Simulation summary

PET-OMAD-S (machine-learned potential) run on rhombohedral I6InK2Sb in R3, #146 finished: bulk modulus = 11 GPa
r²SCAN run on ScCu2Au in Pmmn finished: bulk modulus = 127 GPa
r²SCAN run on TaCo2Ni in P4/mmm finished: bulk modulus = 251 GPa
r²SCAN run on rhombohedral La3O13PaTh3 in R3, #146 finished: bulk modulus = 164 GPa
PBEsol run on orthorhombic AlBaCa2 in Cmcm, #63, constrained to the BaCa2Sn lattice finished: bulk modulus = 20 GPa
r²SCAN run on Y3ZnAl3Sn2 in P-62m finished: bulk modulus = 76 GPa
r²SCAN run on half-Heusler BiMgNi finished: bulk modulus = 78 GPa
r²SCAN run on cubic Au3Mg in Pm-3m, #221 finished: bulk modulus = 127 GPa
r²SCAN run on cubic CaInMgZn in F-43m, #216 finished: bulk modulus = 44 GPa
r²SCAN run on orthorhombic O4TaV in Pmc21, #26 finished: bulk modulus = 103 GPa
r2SCAN+rVV10 run on rhombohedral AgO3Ta in R-3c, #167 finished: bulk modulus = 202 GPa
r2SCAN+U run on trigonal Cr2Mo4O9 in P-3c1, #165 finished: bulk modulus = 207 GPa
B3LYP run on inverse spinel Fe2MgO4 in Imma, #74 finished: bulk modulus = 176 GPa; vs observed: Fe2MgO4 (spinel, Fd-3m): bulk modulus 170.5 GPa (300 K, powder XRD equation of state)
r²SCAN run on Cr2FeRhN in Pmm2 finished: bulk modulus = 170 GPa
r²SCAN run on tetragonal AlFe2GaNi2Ti2 in P-4m2, #115 finished: bulk modulus = 166 GPa
r²SCAN run on Mo3Ni3C in Fd-3m finished: bulk modulus = 284 GPa